DFT results

TiZr3N4O2 (Cm) by DFT (LDA) (remark: doubtful: it includes the strain energy of another functional's geometry) → Ti2N2O–Zr2N2O mixing energy (C2/m endmembers as reference) -10.93 meV atom⁻¹
Ni2IrPt intermetallic (R-3m) by DFT-r2SCAN → main component V_zz of the EFG tensor at Ni -1.54 ×10²¹ V/m², EFG asymmetry (Ni) 0.00, unsigned quadrupole coupling constant (QCC) of Ni 6.02 MHz, highest NQR transition frequency for Ni 3.01 MHz
TiZr3Sr8Ge4O24 (Pm-3m) by PBE0 → cell volume per atom 12 Å³ per atom
GeAsSe (Pnna), negative charge carriers (e⁻) by HSE06 with spin–orbit coupling → absolute Seebeck coefficient S(T = 300 K) at doping level N = 1e+18 cm⁻³ -532 uV/K, absolute Seebeck coefficient S(T = 300 K) at doping level N = 1e+19 cm⁻³ -337 uV/K, absolute Seebeck coefficient S(T = 300 K) at doping level N = 1e+20 cm⁻³ -169 uV/K, absolute Seebeck coefficient S(T = 300 K) at doping level N = 1e+21 cm⁻³ -51 uV/K
Mo18Ti2HfFeNiS41 (P1) by DFT-r2SCAN (remark: the magnetic order is undecided) → largest atom-resolved magnetic moment 3.25 Bohr magnetons, saturation magnetization 0.00 T, Fermi-level spin polarization magnitude 0.00 %, magnetic energy difference ΔE = E_other − E_FM (lowest-energy other order) -3 meV per magnetic atom
Cs2TiI6 (Fm-3m) by DFT-r2SCAN → density ρ 4.528 g cm⁻³, average nearest-neighbor distance 3.069 Å, a 11.64 Å, average distance from the Ti site to its 6 nearest neighbors 2.769 Å [expt.: a = 11.5 Å]
Yb2ZnOsO6 (C2/m), 189Os Mössbauer spectrum by DFT-r2SCAN → Os isomer shift relative to a ¹⁸⁹Ir source 0.07 mm/s
Mn3Fe intermetallic (Amm2) by DFT-r2SCAN → magnetic moment 0.0 Bohr magnetons per atom
Hf2TiZn3 intermetallic (P4/mmm) by DFT-r2SCAN → nearest-neighbour Ti–Zn distance 2.71 Å, nearest-neighbour Hf–Zn distance 2.83 Å
Ti3HfC2As2 (P3m1) by DFT-r2SCAN → modulus of rigidity 88.0 GPa, Young's modulus 227 GPa, Poisson coefficient 0.29, density ρ 7.39 g cm⁻³, inverse volume compressibility 176 GPa, universal anisotropy index A^U 1.3
Ca4Bi2Te (calcium bismuth telluride) (I-42d), at 600 K by r2SCAN+rVV10 → lattice thermal conductivity 0.76 W/(m·K), lattice thermal conductivity κ_pure of isotopically pure material 0.77 W/(m·K), phonon thermal conductivity κ_ph in grains of size 100 nm 0.66 W/(m·K), phonon thermal diffusivity 0.58 mm²/s, isochoric heat capacity per unit volume 1.32 MJ/(m³ K), C_v-weighted anharmonic phonon linewidth as % of frequency 5.8
Pb2OsO6 (lead osmium oxide) (P2_1/c) by DFT-r2SCAN → R(450 nm) 29 %, R(550 nm) 34 %, R(633 nm) 39 %, R(650 nm) 39 %
CePt intermetallic (R-3m) by PET-OMat-S (machine-learned potential) → ΔE_f -0.4 eV atom⁻¹ [expt.: CePt (Cmcm): formation enthalpy = -207.6 kJ/mol (298 K, high temperature calorimetry)]
CsCuIn2Br8 (cesium copper indium bromide) (R-3) by r2SCAN+rVV10 → main component V_zz of the EFG tensor at Cs 1.15 ×10²¹ V/m², EFG asymmetry (Cs) 0.00, unsigned quadrupole coupling constant (QCC) of Cs 0.096 MHz, highest NQR transition frequency for Cs 0.021 MHz, main component V_zz of the EFG tensor at Cu -0.76 ×10²¹ V/m², EFG asymmetry (Cu) 0.00
U4CeCN4 (R-3m) by DFT-r2SCAN → uranium 5f occupation number per atom 2.7, occupied U 5f band center relative to the Fermi level -0.87 eV, carbon 2p occupation number per atom 2.9, occupied C 2p band center relative to the Fermi level -2.05 eV, nitrogen 2p occupation number per atom 3.8, occupied N 2p band center relative to the Fermi level -3.61 eV
Fe4Mn3Ni intermetallic (Pmmm) by PET-OMat-S (machine-learned potential) (remark: without LO-TO splitting) → top zone-centre optical mode 304 cm^-1
Fe2La2O3S2 (I4/mmm), neutral S vacancy (V_S), S-rich by DFT-r2SCAN → E_f (unrelaxed) 4.13 eV, change in net magnetic moment 2 Bohr magnetons
MnGe2Te4 (R-3m), at 300 K by r2SCAN+rVV10 (remark: metallic, and in good metals electrons carry most of the heat; the lattice part leaves out scattering by electrons, so may be too high) → lattice thermal conductivity 3.2 W/(m·K), lattice thermal conductivity κ_pure of isotopically pure material 3.3 W/(m·K), phonon thermal conductivity κ_ph in grains of size 100 nm 2.5 W/(m·K), phonon thermal diffusivity 2.1 mm²/s, isochoric heat capacity per unit volume 1.48 MJ/(m³ K), C_v-weighted anharmonic phonon linewidth as % of frequency 1.3
ZrCu2Ge2 (zirconium copper germanide) (I4/mmm) by OFR2 → near-Fermi-level density of states (DOS, window half-width ≈ 0.2 eV) 0.335 states/eV per atom
scheelite-type lithium scandium tetrafluoride, at 600 K by DFT-r2SCAN → force from third-order IFCs as % of that from second-order IFCs at classical thermal displacements 24, percentage contribution of four-phonon processes to the scattering of heat-carrying phonons 14, coherence contribution to lattice thermal conductivity in percent 37
Ti6In2O (titanium indium oxide) (Fm-3m) by DFT-r2SCAN → main component V_zz of the EFG tensor at Ti -4.09 ×10²¹ V/m², EFG asymmetry (Ti) 0.00, unsigned quadrupole coupling constant (QCC) of Ti 24.4 MHz, highest NQR transition frequency for Ti 5.24 MHz, main component V_zz of the EFG tensor at In 0.00 ×10²¹ V/m², main component V_zz of the EFG tensor at O 0.00 ×10²¹ V/m²
Al3Cu2 intermetallic (I4/mmm), at 4 GPa by AM05 → near-Fermi-level density of states (DOS, window half-width ≈ 0.2 eV) 0.338 states/eV per atom
Sc9Hf8Co15 intermetallic (Fm-3m) by DFT-r2SCAN → calculated bandgap energy 0.0 eV
Li3Tl2Br5 (lithium thallium bromide) (C2/m) by r2SCAN+rVV10 → cell volume per atom 27 Å³ per atom
PbS(110)/Ge3N4(10-10) junction by r2SCAN+rVV10 with HSE06 band edges → valence-band offset (PbS minus Ge3N4) 0.70 eV
NiSc2S4 (C2/m) by BEEF-vdW (remark: not the ground state; doubtful) → electron effective mass 6.21 m₀
Rb2HgGeSe4 (I-42m), -1.5% biaxial strain in the (100) plane by PBEsol+D3(BJ) → cell volume per atom 26 Å³ per atom
Ca4ZnO5 (calcium zinc oxide) (I4) by DFT-HSE06 → ΔE_f -2.6 eV atom⁻¹
η-Sn4Au (Ccce) by DFT-r2SCAN → cell volume per atom 26 Å³ per atom [expt.: Sn4Au (Aea2): volume = 24.84 Å³/atom (diffraction)]
Li4Sr3Ge2N6 (C2/m), electrons by HSE06 with spin–orbit coupling → maximum PF/τ at 300 K with a Seebeck coefficient of at least 100 μV/K in magnitude 7.9 ×10¹⁰ W/(m K² s)
Ag5PO4F2 (Amm2), hole carriers by HSE06 with spin–orbit coupling → maximum S²σ/τ at 300 K 17 ×10¹⁰ W/(m K² s), maximum S²σ/τ at 600 K 32 ×10¹⁰ W/(m K² s), maximum S²σ/τ at 900 K 42 ×10¹⁰ W/(m K² s)
Cs3NbBr7 (cesium niobium bromide) (Cm) by r2SCAN+rVV10 → saturation magnetization 0.027 T